crystal  space group  case  theory  remark  highest-frequency Γ mode without LO–TO splitting [cm^-1]  observed
FeCo2Ni  P4/mmm  -  PET-OMat-S (machine-learned potential)  without LO-TO splitting  275  -
AlSnSbO6  P-31c  -  DFT-r2SCAN  without LO-TO splitting  776  -
Cd5OS4  I-4m2  -  DFT-r2SCAN  without LO-TO splitting  369  -
Lu2ZrIn  P4/mmm  keeping the Sc2ZrIn lattice  DFT-r2SCAN  without LO-TO splitting  171  -
chalcopyrite-type ZnGeP2  -  -  optB86b-vdW  without LO-TO splitting  381  highest zone-centre phonon = 399 cm⁻¹ (optical phonon spectroscopy)
CdSbI  P2_1/m  -  PET-OMAD-S+D3(BJ) (machine-learned potential)  doubtful; without LO-TO splitting  191  -
ordered In0.8Al0.2As  I-4m2  keeping the In4AlP5 lattice  DFT-PBEsol  without LO-TO splitting  380  -
Zr3TiN4  R-3m  -  DFT-r2SCAN  without LO-TO splitting  527  -
fluorite-type SrCl2  -  -  optB86b-vdW  without LO-TO splitting  185  -
HfTiN2S  I4mm  (001) plane strained biaxially by +1%  DFT (LDA)  without LO-TO splitting  671  -
KTlO  C2/m  -1.2% [010] uniaxial strain  DFT-PBEsol  without LO-TO splitting  358  -
ZrZnInAl  Pmmm  -  PET-MAD-S 1.6 (machine-learned potential)  without LO-TO splitting  304  -